DFT results

According to DFT (r2SCAN), GdCoOsSi$_{2}$ in I$\bar{4}$m2 has a formation energy of -0.74 eV per atom.

At the DFT (r2SCAN) level, NbCrNi$_{6}$ in Pmm2 shows a N(E$_{F}$) of 0.69 per eV per atom.

According to r2SCAN with HSE06 band edges, B on C's site in 4H-SiC in P63mc (site 2a at 0 0 0.19) has a full width at half maximum of the emission band at 300 K for electron capture at charge 0 of 0.34 eV.

At the r2SCAN + SOC level, ZrCoNiSi$_{2}$ in I$\bar{4}$m2 shows an orbital moment of Co for c-axis magnetisation of 0.036 μ_B and an orbital magnetic moment of nickel with spins along the a axis of 0.005 μ_B.

According to DFT (r2SCAN), YAg$_{2}$Ge$_{2}$ in I4/mmm has a size of the Ge NMR quadrupolar coupling C$_{Q}$ of 22.3 MHz and a highest ν$_{NQR}$(Ge) of 3.71 MHz.

At the DFT (r2SCAN) level, NdMnAsO in P4/nmm shows an average Bader volume per Nd atom of 18.0 Å³, an average Bader volume per Mn atom of 13.7 Å³, an average Bader volume per As atom of 29.0 Å³ and an average Bader volume per O atom of 13.3 Å³.

At the r2SCAN+U and HSE06 level, Ni2SiO4 in Pnma shows a band center of the strongest IR absorption of 953 cm^-1, an IR intensity of the most intense mode of 756 km/mol, a combined IR intensity of all vibrational modes of 3996 km/mol and a maximum polar-mode LO frequency ω$_{LO}$ of 1047 cm^-1.

At the r2SCAN+rVV10 level, amorphous 41.8Ga$_{2}$O$_{3}$·58.2SnO$_{2}$ (remark: a learned potential made the glass) shows a density of 5.949 g/cm3, a Young's modulus (Y) of 127.641 GPa, a cation coordination number (mean) of 5.166, a mean bond length ⟨d⟩ of 1.976 angstrom and an energy of formation of -1.889 eV per atom.

When BeO (P63mc) is measured, the volume is 6.90 Å³/atom (diffraction). According to DFT (PBEsol), wurtzite BeO has a volume per atom of 6.9 Å³/atom.

According to DFT (r2SCAN), WV3C4 in Amm2 has a calculated band gap of 0.00 eV.

According to DFT (r2SCAN), CoGe4 in I4/mmm has a bulk modulus B of 101 GPa.

According to DFT (r2SCAN), SrCa$_{2}$Ti$_{2}$O$_{7}$ in P4$_{2}$/mnm has a 3d orbital population per Ti atom (occupied states) of 2.0, a normalized first moment of the occupied Ti 3d projected density of states about the VBM of -3.12 eV, a 2p orbital population per O atom (occupied states) of 5.1 and a normalized first moment of the occupied O 2p projected density of states about the VBM of -1.97 eV.

According to DFT (r2SCAN), Sc5Ni4Al in P4/mmm has a formation energy of -0.47 eV per atom.

At the DFT (r2SCAN) level, Zr$_{6}$Sn$_{2}$C in Fm$\bar{3}$m shows an imaginary dielectric function ε$_{2}$ (interband only) at 0.5 eV of 102, an imaginary dielectric function ε$_{2}$ (interband only) at 0.75 eV of 57, an imaginary dielectric function ε$_{2}$ (interband only) at 1 eV of 24, an imaginary dielectric function ε$_{2}$ (interband only) at 1.25 eV of 30, an imaginary dielectric function ε$_{2}$ (interband only) at 1.5 eV of 18 and an imaginary dielectric function ε$_{2}$ (interband only) at 2 eV of 19.

According to DFT (r2SCAN), neutral O$_{i}$ in LiAgPb$_{2}$Cl$_{6}$ in R3 (simulation box of 40 atoms) has a calculated maximum gap around the Fermi energy of 3.000 eV and a calculated occupied-unoccupied gap of 3.000 eV.

According to r2SCAN+D3(BJ), Cu$_{4}$HfZrSe$_{6}$ in Pm has a formation energy of -0.82 eV per atom.

At the DFT (r2SCAN) level, recoil-free γ-ray resonance absorption by iridium-193 in Sr$_{2}$IrZn$_{2}$ in C2/m shows an Ir Mössbauer shift δ (w.r.t. Ir metal) of 1.39 mm/s.

According to WC, Ca3SeO6 in R-3 has a C$_{13}$ of 54.71 GPa, a C$_{33}$ of 200.1 GPa, a C$_{44}$ of 43.73 GPa, a Poisson's ratio ν$_{H}$ in the Hill approximation of 0.298, a polycrystalline longitudinal sound velocity of 6.814 km s⁻¹ and a v$_{t}$ (polycrystal) of 3.653 km s⁻¹.

According to r2SCAN+rVV10, C$_{8}$H$_{20}$Cl$_{4}$O$_{6}$Tc in Fdd2 has a distance to the convex hull of 137 meV atom⁻¹, an atomization energy per atom of 4.09 eV per atom and a density of 1.90 g/cm3.

According to DFT (r2SCAN), Fe$_{3}$Rh$_{4}$Ge in P4/mmm has a Fe–Rh nearest-neighbor distance of 2.58 angstrom and a Rh–Ge nearest-neighbor distance of 2.58 angstrom.

According to DFT (r2SCAN), CaPdF$_{4}$ in I$\bar{4}$m2 has a hole effective mass m$_{h}$* in the (001) plane of 6.0 m_e and a hole mass parallel to the c-axis of 4.4 m_e.

According to DFT (PBEsol), Cu$_{2}$GeSSe$_{2}$ in Imm2 has a formation energy of -0.26 eV per atom.

According to DFT (r2SCAN), CaBiF$_{6}$ in R$\bar{3}$ has a centroid of the Ca-projected phonon DOS of 224 cm^-1, a centroid of the Bi-projected phonon DOS of 123 cm^-1 and a centroid of the F-projected phonon DOS of 231 cm^-1.

In experiments on Mn3Pt (phase not stated), the ordered moment is 3 μB (for Mn, 77 K, atomically ordered). According to DFT (PBEsol), Mn$_{3}$Pt in P$\bar{4}$m2 has an electronic density of states near the Fermi level (within about 0.4 eV) of 1.073 states/eV per atom and a max. atomic spin moment m$_{s}$ of 2.594 μ_B.

At the DFT (r2SCAN) level, YMn₆Co₆ in Immm, #71 shows an Y 4d partial density of states at the Fermi level per eV per Y atom of 0.64, a Mn 3d partial density of states at the Fermi level per eV per Mn atom of 0.44 and a Co 3d partial density of states at the Fermi level per eV per Co atom of 0.63.

At the PET-OMat-S+D3(BJ) (machine-learned potential) level, Al$_{2}$Ga$_{2}$As$_{3}$Sb in Amm2 shows a formation energy of -0.25 eV per atom.

According to r2SCAN and r2SCAN+rVV10, InAl$_{2}$As$_{3}$ in Cc (remark: signs depend on the cell's orientation) has a 51 component of the linear electro-optic tensor r of 0.95 pm/V, a 13 component of the linear electro-optic tensor r of 0.91 pm/V, a 53 component of the linear electro-optic tensor r of -0.08 pm/V and a 31 component of the linear electro-optic tensor r of 0.02 pm/V.

According to DFT (r2SCAN), GaSnO(BO3) in Pnma has a volume per atom of 12.1 Å³/atom.

According to DFT (LDA), a (010)-cut slab of Ag$_{2}$PdF$_{4}$ (approximately 9 Å thick, indexed in the ordered unit cell, with Cl on the outermost F sites) has a VBM depth below vacuum of 6.07 eV.

At the r2SCAN + SOC level, Sc$_{2}$SiO$_{5}$ in I4$_{1}$/amd shows a valence-band spin splitting of 0.00 meV, a valence-band spin-splitting coefficient α of 0.00 eV Å, a conduction-band spin splitting Δ$_{c}$ of 0.00 meV and a spin-splitting coefficient α$_{CB}$ of 0.00 eV Å.

According to DFT (r2SCAN), Na$_{2}$Zn(OH)$_{4}$ in P2$_{1}$/c has a distance to the convex hull of 0.0 meV atom⁻¹, an atomization energy per atom of 3.61 eV per atom and a density of 2.85 g/cm3.

At the DFT (r2SCAN) level, MnPt$_{3}$Zn$_{4}$ in I4/mmm shows a saturation magnetization of 0.39 T and a spin polarization ratio at the Fermi level of -18 %.